Simulation summary

[DFT-r2SCAN] Ca-Y-Mg compound Ca2YMg2 (Cmmm, #65): E_above_hull = 66 meV atom⁻¹, energy of cohesion = 2.36 eV atom⁻¹, total density of states (TDOS) at EF = 0.83 per eV per atom, bare electronic specific heat coefficient γ = 9.75 mJ/(mol K²), volumetric mass density = 2.20 g cm⁻³
[DFT-r2SCAN] full-Heusler ScCo2Sn: E_above_hull = 0.0 meV atom⁻¹, energy of cohesion = 4.55 eV atom⁻¹, total density of states (TDOS) at EF = 0.26 per eV per atom, bare electronic specific heat coefficient γ = 2.44 mJ/(mol K²), volumetric mass density = 7.78 g cm⁻³, DFT+SOC formation energy = -0.363 eV atom⁻¹
[DFT-r2SCAN] Ca-La-Sn compound Ca3La3Sn4 (Amm2, #38): E_above_hull = 32 meV atom⁻¹, energy of cohesion = 3.94 eV atom⁻¹, total density of states (TDOS) at EF = 0.38 per eV per atom, bare electronic specific heat coefficient γ = 9.0 mJ/(mol K²), volumetric mass density = 5.17 g cm⁻³, DFT+SOC formation energy = -0.838 eV atom⁻¹
[DFT-r2SCAN] TiFeAl (Cmcm): E_above_hull = 42 meV atom⁻¹, energy of cohesion = 4.63 eV atom⁻¹, total density of states (TDOS) at EF = 0.61 per eV per atom, bare electronic specific heat coefficient γ = 4.35 mJ/(mol K²), volumetric mass density = 5.06 g cm⁻³
[DFT-r2SCAN] LaNiSi (lanthanum nickel silicide) (P2_13, #198): E_above_hull = 0.0 meV atom⁻¹, energy of cohesion = 5.18 eV atom⁻¹, total density of states (TDOS) at EF = 0.88 per eV per atom, bare electronic specific heat coefficient γ = 6.21 mJ/(mol K²), volumetric mass density = 6.21 g cm⁻³ [experiment: LaNiSi (I41md): Sommerfeld coefficient 8.88 mJ/(mol K²) (from the normal-state heat capacity, on a polycrystal)]
[DFT-r2SCAN] Ca2Pt3GaSi4 (P-4m2): E_above_hull = 6 meV atom⁻¹, energy of cohesion = 5.15 eV atom⁻¹, total density of states (TDOS) at EF = 0.35 per eV per atom, bare electronic specific heat coefficient γ = 8.3 mJ/(mol K²), volumetric mass density = 8.04 g cm⁻³, DFT+SOC formation energy = -0.864 eV atom⁻¹
[DFT-r2SCAN] Sr-Pt-Ga compound SrPtGa3 (I4mm, #107): E_above_hull = 22 meV atom⁻¹, energy of cohesion = 3.94 eV atom⁻¹, total density of states (TDOS) at EF = 0.39 per eV per atom, bare electronic specific heat coefficient γ = 4.65 mJ/(mol K²), volumetric mass density = 7.99 g cm⁻³, DFT+SOC formation energy = -0.728 eV atom⁻¹
[DFT-r2SCAN] Am2Ta2O7 (Fd-3m): E_above_hull = 26 meV atom⁻¹, energy of cohesion = 6.82 eV atom⁻¹, total density of states (TDOS) at EF = 0.56 per eV per atom, bare electronic specific heat coefficient γ = 14.6 mJ/(mol K²), volumetric mass density = 10.63 g cm⁻³, DFT+SOC formation energy = -3.140 eV atom⁻¹
[DFT-r2SCAN] Ca5Ge2Si (I4/mcm, #140): E_above_hull = 33 meV atom⁻¹, energy of cohesion = 3.52 eV atom⁻¹, total density of states (TDOS) at EF = 0.21 per eV per atom, bare electronic specific heat coefficient γ = 4.08 mJ/(mol K²), volumetric mass density = 2.85 g cm⁻³
[DFT-r2SCAN] Ca-Pd-Cu compound Ca3Pd3Cu (Cmcm, #63): E_above_hull = 11 meV atom⁻¹, energy of cohesion = 3.80 eV atom⁻¹, total density of states (TDOS) at EF = 0.40 per eV per atom, bare electronic specific heat coefficient γ = 6.51 mJ/(mol K²), volumetric mass density = 5.55 g cm⁻³
[DFT-r2SCAN] Mn-Au-In compound MnAu6In (C2/m, #12): E_above_hull = 16 meV atom⁻¹, energy of cohesion = 3.45 eV atom⁻¹, total density of states (TDOS) at EF = 0.32 per eV per atom, bare electronic specific heat coefficient γ = 5.92 mJ/(mol K²), volumetric mass density = 15.85 g cm⁻³, DFT+SOC formation energy = -0.183 eV atom⁻¹
[DFT-r2SCAN] CeY3N4 (P2/c): E_above_hull = 11 meV atom⁻¹, energy of cohesion = 6.32 eV atom⁻¹, total density of states (TDOS) at EF = 0.39 per eV per atom, bare electronic specific heat coefficient γ = 7.44 mJ/(mol K²), volumetric mass density = 6.38 g cm⁻³
[DFT-r2SCAN] RhAuSn2 (P-3m1): E_above_hull = 0.0 meV atom⁻¹, energy of cohesion = 4.18 eV atom⁻¹, total density of states (TDOS) at EF = 0.40 per eV per atom, bare electronic specific heat coefficient γ = 3.76 mJ/(mol K²), volumetric mass density = 10.8 g cm⁻³, DFT+SOC formation energy = -0.340 eV atom⁻¹
[DFT-r2SCAN] Sc-Ni-Cu compound Sc4NiCu3 (P4/mmm, #123): E_above_hull = 2 meV atom⁻¹, energy of cohesion = 4.37 eV atom⁻¹, total density of states (TDOS) at EF = 0.66 per eV per atom, bare electronic specific heat coefficient γ = 12.40 mJ/(mol K²), volumetric mass density = 5.37 g cm⁻³
[DFT-r2SCAN] Zn-In-Ga compound Zn3In2Ga4 (Fmmm, #69): E_above_hull = 125 meV atom⁻¹, energy of cohesion = 2.16 eV atom⁻¹, total density of states (TDOS) at EF = 0.34 per eV per atom, bare electronic specific heat coefficient γ = 7.11 mJ/(mol K²), volumetric mass density = 6.81 g cm⁻³
[DFT-r2SCAN] LiCa2AlSi2 (lithium calcium aluminum silicide) (Ibam, #72): E_above_hull = 0.0 meV atom⁻¹, energy of cohesion = 3.62 eV atom⁻¹, total density of states (TDOS) at EF = 0.08 per eV per atom, bare electronic specific heat coefficient γ = 1.08 mJ/(mol K²), volumetric mass density = 2.22 g cm⁻³
[DFT-r2SCAN] Sr-Rh-Ga compound SrRh2Ga (R-3m, #166): E_above_hull = 4 meV atom⁻¹, energy of cohesion = 4.47 eV atom⁻¹, total density of states (TDOS) at EF = 0.50 per eV per atom, bare electronic specific heat coefficient γ = 4.76 mJ/(mol K²), volumetric mass density = 8.21 g cm⁻³
[r2SCAN+rVV10] In2BiSb (indium bismuth antimonide) (P-4m2, #115): E_above_hull = 4 meV atom⁻¹, energy of cohesion = 2.78 eV atom⁻¹, total density of states (TDOS) at EF = 0.005 per eV per atom, bare electronic specific heat coefficient γ = 0.044 mJ/(mol K²), volumetric mass density = 6.42 g cm⁻³, DFT+SOC formation energy = -0.109 eV atom⁻¹
[DFT-r2SCAN] Ir4Al8B (iridium aluminum boride) (I4_1/acd, #142): E_above_hull = 0.0 meV atom⁻¹, energy of cohesion = 5.71 eV atom⁻¹, total density of states (TDOS) at EF = 0.32 per eV per atom, bare electronic specific heat coefficient γ = 9.8 mJ/(mol K²), volumetric mass density = 8.68 g cm⁻³, DFT+SOC formation energy = -0.819 eV atom⁻¹
[DFT-r2SCAN] NiAu2Te2 (nickel gold telluride) (Ibam, #72): E_above_hull = 126 meV atom⁻¹, energy of cohesion = 3.22 eV atom⁻¹, total density of states (TDOS) at EF = 0.61 per eV per atom, bare electronic specific heat coefficient γ = 7.20 mJ/(mol K²), volumetric mass density = 11.2 g cm⁻³, DFT+SOC formation energy = 0.005 eV atom⁻¹
[DFT-r2SCAN] Ti-Nb-Mo compound Ti2Nb3Mo2 (C2/m, #12): E_above_hull = 46 meV atom⁻¹, energy of cohesion = 5.74 eV atom⁻¹, total density of states (TDOS) at EF = 1.13 per eV per atom, bare electronic specific heat coefficient γ = 18.69 mJ/(mol K²), volumetric mass density = 7.94 g cm⁻³
[DFT-r2SCAN] Ir2AuB2 (iridium gold boride) (I4/mmm, #139): E_above_hull = 49 meV atom⁻¹, energy of cohesion = 6.17 eV atom⁻¹, total density of states (TDOS) at EF = 0.25 per eV per atom, bare electronic specific heat coefficient γ = 3.00 mJ/(mol K²), volumetric mass density = 16.47 g cm⁻³, DFT+SOC formation energy = -0.148 eV atom⁻¹
[DFT-r2SCAN] Pt-Ag-Au compound Pt2Ag2Au5 (P-1, #2): E_above_hull = 19 meV atom⁻¹, energy of cohesion = 3.83 eV atom⁻¹, total density of states (TDOS) at EF = 0.35 per eV per atom, bare electronic specific heat coefficient γ = 7.38 mJ/(mol K²), volumetric mass density = 17.42 g cm⁻³, DFT+SOC formation energy = -0.028 eV atom⁻¹
[DFT-r2SCAN] AgInSn2 (R3m): E_above_hull = 149 meV atom⁻¹, energy of cohesion = 2.83 eV atom⁻¹, total density of states (TDOS) at EF = 0.46 per eV per atom, bare electronic specific heat coefficient γ = 4.28 mJ/(mol K²), volumetric mass density = 7.32 g cm⁻³, DFT+SOC formation energy = 0.119 eV atom⁻¹
[DFT-r2SCAN] La4NiSn2 (P21/m): E_above_hull = 71 meV atom⁻¹, energy of cohesion = 4.48 eV atom⁻¹, total density of states (TDOS) at EF = 0.60 per eV per atom, bare electronic specific heat coefficient γ = 9.94 mJ/(mol K²), volumetric mass density = 6.44 g cm⁻³, DFT+SOC formation energy = -0.642 eV atom⁻¹
[r2SCAN+rVV10] Y4AuPTe2 (P2/m): E_above_hull = 73 meV atom⁻¹, energy of cohesion = 5.20 eV atom⁻¹, total density of states (TDOS) at EF = 0.60 per eV per atom, bare electronic specific heat coefficient γ = 11.20 mJ/(mol K²), volumetric mass density = 6.53 g cm⁻³, DFT+SOC formation energy = -1.498 eV atom⁻¹
[DFT-r2SCAN] AmPN3 (C222_1, #20): E_above_hull = 59 meV atom⁻¹, energy of cohesion = 4.83 eV atom⁻¹, total density of states (TDOS) at EF = 0.11 per eV per atom, bare electronic specific heat coefficient γ = 1.35 mJ/(mol K²), volumetric mass density = 7.95 g cm⁻³, DFT+SOC formation energy = -0.876 eV atom⁻¹
[DFT-r2SCAN] Zr6Co5Cu (Immm): E_above_hull = 18 meV atom⁻¹, energy of cohesion = 5.41 eV atom⁻¹, total density of states (TDOS) at EF = 0.55 per eV per atom, bare electronic specific heat coefficient γ = 15.6 mJ/(mol K²), volumetric mass density = 7.51 g cm⁻³
[DFT-r2SCAN] TaMo2Si6 (tantalum molybdenum silicide) (C222, #21): E_above_hull = 39 meV atom⁻¹, energy of cohesion = 5.68 eV atom⁻¹, total density of states (TDOS) at EF = 0.25 per eV per atom, bare electronic specific heat coefficient γ = 5.40 mJ/(mol K²), volumetric mass density = 7.31 g cm⁻³, DFT+SOC formation energy = -0.426 eV atom⁻¹
[DFT-r2SCAN] Y-Pd-Zn compound Y6PdZn5 (Immm, #71): E_above_hull = 2 meV atom⁻¹, energy of cohesion = 3.49 eV atom⁻¹, total density of states (TDOS) at EF = 0.70 per eV per atom, bare electronic specific heat coefficient γ = 19.9 mJ/(mol K²), volumetric mass density = 5.98 g cm⁻³
[DFT-r2SCAN] Cr-Fe-Al compound CrFeAl4 (P4/mmm, #123): E_above_hull = 45 meV atom⁻¹, energy of cohesion = 3.94 eV atom⁻¹, total density of states (TDOS) at EF = 0.10 per eV per atom, bare electronic specific heat coefficient γ = 1.44 mJ/(mol K²), volumetric mass density = 4.48 g cm⁻³
[DFT-r2SCAN] Mg-Pd-Au-In compound Mg5Pd2AuIn2 (P4/mbm, #127): E_above_hull = 81 meV atom⁻¹, energy of cohesion = 2.92 eV atom⁻¹, total density of states (TDOS) at EF = 0.33 per eV per atom, bare electronic specific heat coefficient γ = 7.9 mJ/(mol K²), volumetric mass density = 6.42 g cm⁻³, DFT+SOC formation energy = -0.424 eV atom⁻¹